We ran r2SCAN on Bi2SiO5 (Cmc21) (-3% uniaxial strain along [100]) and found that its lowest q = 0 optical phonon frequency ν_opt (minus sign if imaginary) is 59.00 1/cm, its mean electronic dielectric constant ε∞ is 4.611 and its orientationally averaged refractive index in the long-wavelength limit is 2.147.

We ran r2SCAN on CaFe2O4-type strontium indium oxide (ε_[001] = +1.2%, uniaxial) and found that its lowest q = 0 optical phonon frequency ν_opt (minus sign if imaginary) is 70.54 1/cm, its mean electronic dielectric constant ε∞ is 4.190 and its orientationally averaged refractive index in the long-wavelength limit is 2.047.

We ran PBEsol on CuLiO4Sr2 (P4/mmm) and found that its lowest q = 0 optical phonon frequency ν_opt (minus sign if imaginary) is 111.2 1/cm, its isotropic average of the lattice thermal conductivity tensor at 300 K is 6.219 W/m·K, its phonon thermal conductivity perpendicular to the c-axis at 300 K is 5.696 W/m·K, its c-axis lattice thermal conductivity at 300 K is 7.263 W/m·K and its isotropic average of the lattice thermal conductivity tensor at 300 K in the absence of isotopic disorder is 6.276 W/m·K.

We ran vdW-DF2 on AlIn2Y (P4/mmm) and found that its lowest q = 0 optical phonon frequency ν_opt (minus sign if imaginary) is 71.85 1/cm.

When Ti2Ir2BiSb (P-4m2) is calculated with LDA, the lowest q = 0 optical phonon frequency ν_opt (minus sign if imaginary) is 76.22 1/cm.

When BrIPb (R-3m) (pressurized to 3 GPa) is calculated with HSE06+D3, the lowest q = 0 optical phonon frequency ν_opt (minus sign if imaginary) is 23.42 1/cm.

We ran HSE06 on FPdSe2 (C222_1) and found that its lowest q = 0 optical phonon frequency ν_opt (minus sign if imaginary) is 57.40 1/cm.

We ran optB88-vdW on Au2AgZn (Fm-3m) (at 16 GPa) and found that its lowest q = 0 optical phonon frequency ν_opt (minus sign if imaginary) is 110.1 1/cm.

When Ca2CdIBr5 (Cm) (-1.2% uniaxial strain along [010]) is calculated with PET-OMAD-S+D3(BJ) (machine-learned potential), the lowest q = 0 optical phonon frequency ν_opt (minus sign if imaginary) is 30.19 1/cm.

We ran EAM (force field) on Al2Co (Fm-3m) and found that its lowest q = 0 optical phonon frequency ν_opt (minus sign if imaginary) is 237.8 1/cm.

We ran PBEsol on Al2Au4CuMg (R-3m) and found that its lowest q = 0 optical phonon frequency ν_opt (minus sign if imaginary) is 42.15 1/cm.

We ran HSE06 on Nb3O8W (Pm-3m) (+2.4% [111] uniaxial strain, lateral dimensions fixed) and found that its lowest q = 0 optical phonon frequency ν_opt (minus sign if imaginary) is -457.8 1/cm.

When CdClIO2PbSr (Cm) is calculated with MACE-MPA-0 (machine-learned potential), the lowest q = 0 optical phonon frequency ν_opt (minus sign if imaginary) is 51.37 1/cm.

We ran PBEsol on FeCuS (P4/nmm) (remark: doubtful) and found that its lowest q = 0 optical phonon frequency ν_opt (minus sign if imaginary) is 71.34 1/cm.

When CaO6Sc2Zr (R3) (pressurized to 5 GPa) is calculated with PBEsol, the lowest q = 0 optical phonon frequency ν_opt (minus sign if imaginary) is 181.0 1/cm, the mean electronic dielectric constant ε∞ is 4.578, the orientationally averaged refractive index in the long-wavelength limit is 2.140 and the birefringence n∥ − n⊥ relative to the optic axis is -0.079.

We ran r2SCAN on BeSeTeZn (R3m) and found that its lowest q = 0 optical phonon frequency ν_opt (minus sign if imaginary) is 64.78 1/cm, its isotropic average of the lattice thermal conductivity tensor at 300 K is 20.64 W/m·K, its phonon thermal conductivity perpendicular to the c-axis at 300 K is 21.92 W/m·K and its isotropic average of the lattice thermal conductivity tensor at 300 K in the absence of isotopic disorder is 22.54 W/m·K.

When HfMoN6Ti4 (C2/m) is calculated with PBEsol, the lowest q = 0 optical phonon frequency ν_opt (minus sign if imaginary) is 94.74 1/cm.

We ran r2SCAN on NiAs-type baria (+1% isotropic strain within the (10-10) plane) and found that its lowest q = 0 optical phonon frequency ν_opt (minus sign if imaginary) is 76.68 1/cm, its isotropic average of the lattice thermal conductivity tensor at 300 K is 3.997 W/m·K, its phonon thermal conductivity perpendicular to the c-axis at 300 K is 3.804 W/m·K, its c-axis lattice thermal conductivity at 300 K is 4.384 W/m·K and its isotropic average of the lattice thermal conductivity tensor at 300 K in the absence of isotopic disorder is 4.006 W/m·K. In the lab, unstrained BaO (Fm-3m) shows a thermal conductivity of 3 W/(m K) (300 K, experimental value quoted from Landolt-Börnstein) and a thermal conductivity of 3 W/(m K) (ceramic, 298 K).

We ran PET-OMat-S (machine-learned potential) on In6Al2N5As3 (Cm) and found that its lowest q = 0 optical phonon frequency ν_opt (minus sign if imaginary) is 41.54 1/cm.

When LuO8V2Y (I-4) (constrained to the LuInV2O8 lattice) is calculated with HSE06, the lowest q = 0 optical phonon frequency ν_opt (minus sign if imaginary) is 133.8 1/cm.

We ran PBEsol on SiGe5 (Imm2) and found that its lowest q = 0 optical phonon frequency ν_opt (minus sign if imaginary) is 76.66 1/cm.

We ran SevenNet-0 (machine-learned potential) on Ga5As4Sb (R3m) (on the lattice of In5As4Sb) and found that its lowest q = 0 optical phonon frequency ν_opt (minus sign if imaginary) is 33.63 1/cm.

When Ta4CoSi (I422) (-1.6% uniaxial strain along [110]) is calculated with r2SCAN, the lowest q = 0 optical phonon frequency ν_opt (minus sign if imaginary) is 91.55 1/cm.

We ran HSEsol on AgGa2PdTi2 (P-6m2) (pressurized to 12 GPa) and found that its lowest q = 0 optical phonon frequency ν_opt (minus sign if imaginary) is 84.45 1/cm.